silver antimony selenide (AgSbSe2) in R-3m, No. 166 by HSE06 hybrid DFT -> calculated Eg (direct) 0.97 eV, bandgap calculated with spin–orbit coupling (SOC) 0.22 eV, calculated lowest direct bandgap including spin-orbit interaction 0.90 eV; vs expt.: AgSbSe2 (Fm-3m): band gap 0.58 eV (298 K)
C22H24N4O4Zn in P-1, No. 2 by r2SCAN+rVV10 -> 11 component of the elastic stiffness tensor in Voigt notation 24.4 GPa, 12 component of the elastic stiffness tensor in Voigt notation 14.0 GPa, 13 component of the elastic stiffness tensor in Voigt notation 19.6 GPa, 22 component of the elastic stiffness tensor in Voigt notation 23.8 GPa, 23 component of the elastic stiffness tensor in Voigt notation 16.8 GPa, 33 component of the elastic stiffness tensor in Voigt notation 22.4 GPa
alpha-yttrium trialuminide by HSE06+D3 -> ΔEf -0.51 eV per atom; vs expt.: formation enthalpy -186 kJ/mol (at 298 K, by high-temperature Calvet calorimetry)
Nb2Pd3Se8 in Pbam by HSE06 hybrid DFT -> calculated bandgap energy 1.01 eV
Ba2BiO4 (10-1) surface in P1, No. 1, outermost layer half a plane of BiO2, subsurface Ba, from the bulk band edges by HSE06 hybrid DFT -> E_vac − E_CBM 2.66 eV
Ir(111) on HfGeO4(001) (scheelite structure) by r2SCAN+rVV10 (remark: this method failed a lab check: a work of adhesion's change between two substrates) -> work of separation (WoS) 1.45 J m-2, Wad (capped at 2γ_metal) 1.45 J m-2, contact angle 120 degrees
ordered Hg0.25Zn0.75O in P-4m2, No. 115 by r2SCAN meta-GGA -> calculated bandgap energy 0.00 eV
Ca2Ag3Ge2 in C2/m by r2SCAN meta-GGA -> L* 79, a* (CIELAB colour) -1, CIELAB b* 2, CIELAB chroma C* 3
S8Si2SrY2 in Cc, No. 9 by r2SCAN meta-GGA -> nearest-neighbour bond length d(Si–S) 2.10 Å, nearest-neighbour bond length d(Y–S) 2.72 Å, nearest-neighbour bond length d(Sr–S) 2.92 Å
InPt2Sr2 (001) surface in C2/c, No. 15, outermost layer half a plane of In, subsurface Sr by r2SCAN meta-GGA -> surface relaxation Δz of the outer In atoms (relative to the slab center, outward positive) -0.11 Å
amorphous Si0.9B0.1OxNy (N/(N+O) = 0.25) by r2SCAN+rVV10 (remark: a learned potential made the glass) -> harmonic heat capacity at 100 K 0.236 J g⁻¹ K⁻¹, harmonic heat capacity at 150 K 0.388 J g⁻¹ K⁻¹, harmonic heat capacity at 200 K 0.521 J g⁻¹ K⁻¹, harmonic heat capacity at 250 K 0.635 J g⁻¹ K⁻¹, harmonic heat capacity at 300 K 0.732 J g⁻¹ K⁻¹, harmonic heat capacity at 400 K 0.882 J g⁻¹ K⁻¹
CuZnCoF6 in C2/c by r2SCAN+U -> square root of the per-axis mean-square displacement (MSD) of Cu at 298 K 0.083 Å, square root of the per-axis mean-square displacement (MSD) of Zn at 298 K 0.093 Å, square root of the per-axis mean-square displacement (MSD) of Co at 298 K 0.089 Å, square root of the per-axis mean-square displacement (MSD) of F at 298 K 0.104 Å
InMnSe3Ti in P2_1/m, No. 11 by r2SCAN meta-GGA -> average Bader volume of Mn 12.9 Å³, average Bader volume of In 27.1 Å³, average Bader volume of Ti 11.0 Å³, average Bader volume of Se 29.8 Å³
L12 Ag3In by r2SCAN meta-GGA -> NN Ag–Ag separation 2.96 Å, nearest-neighbour bond length d(Ag–In) 2.96 Å
ThSi2 in P6/mmm by PET-MAD (a learned potential that was trained on r2SCAN), at its own relaxed structure and not DFT's -> ΔEf -0.64 eV per atom; vs expt.: formation enthalpy -174.1 kJ/mol, or -0.6015 eV/atom (hexagonal, 298 K)
ScSe2Tl in R-3m, No. 166, absolute temperature 300 K by r2SCAN+rVV10 -> cubic-to-harmonic force ratio in percent at classical thermal displacements 21, percent of heat-carrying phonon scattering due to four-phonon processes 24, tunnelling contribution as a percentage of thermal conductivity 6
NiPd2 in C2/m by r2SCAN meta-GGA -> calculated bandgap energy 0.00 eV
Br6CaSe4 in P-1, No. 2 by r2SCAN+rVV10 shifted to the HSE06 gap -> calculated onset energy in excess of the band gap Eg 0.19 eV, direct absorption onset at α = 10 μm⁻¹ 2.60 eV, 589 nm absorption coefficient due to k-conserving transitions 0.00 per μm, theoretical maximum power conversion efficiency of a 0.5 μm thick solar cell from direct absorption 11.8 %
Ca3YSb2 in Immm by r2SCAN+rVV10 -> orbital-resolved DOS at EF for Ca 3d (eV⁻¹ per Ca atom) 0.33, orbital-resolved DOS at EF for Y 4d (eV⁻¹ per Y atom) 1.27, orbital-resolved DOS at EF for Sb 5s (eV⁻¹ per Sb atom) 0.003, orbital-resolved DOS at EF for Sb 5p (eV⁻¹ per Sb atom) 0.059
He2CaZrF6 in Fm-3m by r2SCAN meta-GGA -> ΔE_hull 29 meV/atom, energy of cohesion 4.59 eV per atom, ρ 2.70 g/cc
CaCuSSe2Y in Cmcm, No. 63 by r2SCAN meta-GGA -> wavenumber ν̃ of the most intense IR line 166 cm^-1, integrated intensity of the strongest infrared absorption band 465 km/mol, ΣI_IR 2048 km/mol, highest polar LO phonon frequency 289 cm^-1
β-In0.25Ga1.75O3/β-In0.5Ga1.5O3 on β-In0.5Ga1.5O3(−201) by a dielectric-dependent hybrid with spin–orbit coupling (remark: this method failed a lab check: barrier for holes) -> band offset VBM(β-In0.25Ga1.75O3) − VBM(β-In0.5Ga1.5O3) -0.119 eV
R3c ZnSnO3(11-20) on R3c LiTaO3(11-20) by r2SCAN+rVV10 with HSE06 band edges -> band offset VBM(ZnSnO3) − VBM(LiTaO3) 0.311 eV, band offset CBM(ZnSnO3) − CBM(LiTaO3) -1.79 eV
amorphous SrTiO3, interstitial Na by HSE06 hybrid DFT (remark: this method failed its lab check; a learned potential made the glass; the carrier often lies away from the defect) -> σ[ε(+1/0)] over sites, level referenced to the VBM 0.17 eV